* B20 RuGe [P213]: BLYP volume 15.7 Å³ per atom
* Hf2Ni3Ru3Zr4 [I4/mmm, no. 139]: HSEsol volume 16.3 Å³ per atom
* MgZn2-type Mg2Yb: r2SCAN volume 26.8 Å³ per atom [experiment: volume = 28.33 Å³/atom (diffraction)]
* Sr2Cu2MgO2S2 [I4/mmm]: HSE06 volume 15.8 Å³ per atom
* CuO8Rh3Sr2 [Cm, no. 8]: r2SCAN+U volume 13.6 Å³ per atom
* 9R-BaGeO3: SevenNet-0 (machine-learned potential) volume 13.7 Å³ per atom
* CaMo0.25Fe0.75O3 [Pnma, no. 62], random solid solution: r2SCAN+U volume 11.3 Å³ per atom
* Br6NaPuTl [P-31c, no. 163]: r2SCAN+rVV10 volume 35.5 Å³ per atom